K3CdNi2F9 (P-3m1, No. 164) / r2SCAN+U (remark: has imaginary modes; without LO-TO splitting) / highest optical phonon frequency at Γ: 550 cm⁻¹
TlNiF6 (R-3, No. 148) / PET-OMat-S (machine-learned potential) (remark: without LO-TO splitting) / highest optical phonon frequency at Γ: 564 cm⁻¹
In5GaP6 (P31m, No. 157) / PET-MAD-S 1.6 (machine-learned potential) (remark: without LO-TO splitting) / highest optical phonon frequency at Γ: 344 cm⁻¹
Pt6Cu2Zn (Fmmm, No. 69) / GGA-PBEsol (remark: without LO-TO splitting) / highest optical phonon frequency at Γ: 231 cm⁻¹
2H-molybdenum(IV) telluride (P63/mmc, No. 194), at 2 GPa / r2SCAN+rVV10 (remark: without LO-TO splitting) / highest optical phonon frequency at Γ: 297 cm⁻¹; vs experimental value: MoTe2 (P63/mmc) at ambient pressure: highest zone-centre phonon = 290 cm⁻¹ (micro-Raman)
LaNi3Si2 (P63/mmc, No. 194) / SevenNet-l3i5 (machine-learned potential) (remark: without LO-TO splitting) / highest optical phonon frequency at Γ: 347 cm⁻¹
HfTa(AsO4)3 (R3c, No. 161) / r2SCAN meta-GGA (remark: has imaginary modes; without LO-TO splitting) / highest optical phonon frequency at Γ: 1068 cm⁻¹
ordered Ba0.5Sr0.5Ga2 (F-43m, No. 216) / HSE06 hybrid DFT (remark: without LO-TO splitting) / highest optical phonon frequency at Γ: 165 cm⁻¹
K2VBr3F (Immm, No. 71) / PET-OMat-S (machine-learned potential) (remark: not the ground state; without LO-TO splitting) / highest optical phonon frequency at Γ: 393 cm⁻¹
Ni2AuAl (P4/mmm, No. 123), fixed Ni2AuGa cell / GGA-PBEsol (remark: without LO-TO splitting) / highest optical phonon frequency at Γ: 275 cm⁻¹
Rb2PbCr2O8 (R-3m) / r2SCAN meta-GGA (remark: has imaginary modes; without LO-TO splitting) / highest optical phonon frequency at Γ: 975 cm⁻¹
Au(AsF6)2 (P-1, No. 2) / r2SCAN+rVV10 (remark: without LO-TO splitting) / highest optical phonon frequency at Γ: 763 cm⁻¹